DFT results

compound, space group, system, method, result, measured
WC-type NbN, -, -, PBEsol, unit-cell parameter a 2.935 Å; unit-cell parameter c 2.857 Å; ρ 8.331 g/cm³; avg. NN distance rNN 2.216 Å; shortest N nearest-neighbour distance 2.216 Å; longest N–neighbour distance in the first coordination sphere 2.216 Å, "a = 2.95, c = 2.772 Å (WC type, N-deficient, NbN0.80-NbN0.90); NbN (fcc, Fm-3m): density = 8.4 g/cm³ (298 K)"
PtK2Br4, P4/mmm, -, r2SCAN, unit-cell parameter a 7.407 Å; unit-cell parameter c 4.334 Å; ρ 4.141 g/cm³; avg. NN distance rNN 2.725 Å; shortest K nearest-neighbour distance 3.403 Å; longest K–neighbour distance in the first coordination sphere 3.403 Å, "a = 7.35, c = 4.326 Å (cell quoted from ICSD 6063)"
ordered Cd0.5Hg0.5Te, P-4m2, -, PBEsol, unit-cell parameter a 4.607 Å; unit-cell parameter c 6.490 Å; ρ 6.850 g/cm³; avg. NN distance rNN 2.815 Å, -
wurtzite BeO, P63mc, -1.5% biaxial strain in the (0001) plane, PBEsol, unit-cell parameter a 2.654 Å; unit-cell parameter c 4.401 Å; ρ 3.093 g/cm³; avg. NN distance rNN 1.628 Å; shortest O nearest-neighbour distance 1.628 Å; longest O–neighbour distance in the first coordination sphere 1.652 Å, "unstrained BeO (P63mc): density = 3.01 g/cm³ (theoretical density); unstrained BeO (wurtzite, P63mc): a = 2.698, c = 4.379 Å"
rhombohedral GeTe, -, "ε_[1-100] = -3%, uniaxial", r2SCAN, unit-cell parameter a 4.102 Å; unit-cell parameter c 11.20 Å; ρ 5.998 g/cm³; avg. NN distance rNN 2.771 Å; shortest Ge nearest-neighbour distance 2.771 Å; longest Ge–neighbour distance in the first coordination sphere 3.321 Å, "unstrained GeTe (R3m): a = 4.16, c = 10.677 Å (powder XRD), density = 6.14 g/cm³"
zinc-blende MgO, -, -, r2SCAN, unit-cell parameter a 4.558 Å; ρ 2.827 g/cm³; avg. NN distance rNN 1.974 Å; smallest interatomic separation 1.974 Å, MgO (Fm-3m): density = 3.58 g/cm³ (Irtran 5)
rock-salt AgCl, Fm-3m, -, PBEsol, unit-cell parameter a 5.445 Å; ρ 5.898 g/cm³; avg. NN distance rNN 2.722 Å; average distance d_avg from Ag to the 6 nearest atoms 2.722 Å, "a = 5.514 Å (single crystal), density = 5.57 g/cm³ (NaCl type)"
rock-salt HfC, Fm-3m, -, PBEsol, unit-cell parameter a 4.609 Å; ρ 12.92 g/cm³; avg. NN distance rNN 2.305 Å; average distance d_avg from Hf to the 6 nearest atoms 2.305 Å, "a = 4.641 Å, density = 12.67 g/cm³ (fcc)"
L11 CuPt, R-3m, P = 15 GPa, PBEsol, unit-cell parameter a 2.657 Å; unit-cell parameter c 12.43 Å; ρ 16.95 g/cm³; avg. NN distance rNN 2.577 Å; shortest Pt nearest-neighbour distance 2.577 Å; longest Pt–neighbour distance in the first coordination sphere 2.657 Å, "CuPt (hongshiite, R-3m) at ambient pressure: density = 15.63 g/cm³; CuPt (L1_1 (rhombohedral, ordered), R-3m) at ambient pressure: a = 2.7, c = 12.9 Å"
GeS, -, ultrathin sheet, PBE, unit-cell parameter a 3.670 Å; lattice parameter b 4.415 Å; z_max − z_min of the atomic positions 2.553 Å, -
Pd2SrP2, Fmmm, -, PBEsol, unit-cell parameter a 5.947 Å; lattice parameter b 5.951 Å; unit-cell parameter c 9.702 Å; ρ 7.011 g/cm³; avg. NN distance rNN 2.523 Å; average distance d_avg from Sr to the 16 nearest atoms 3.195 Å, -
brucite MgH2O2, P-3m1, "ε_[11-20] = +1%, uniaxial", PBE+D3(BJ), unit-cell parameter a 3.154 Å; unit-cell parameter c 4.579 Å; ρ 2.439 g/cm³; avg. NN distance rNN 1.191 Å; mean lateral strain ε_lat -0.199 %, "unstrained MgH2O2 (brucite, P-3m1): a = 3.15, c = 4.77 Å, density = 2.39 g/cm³ (given as specific gravity)"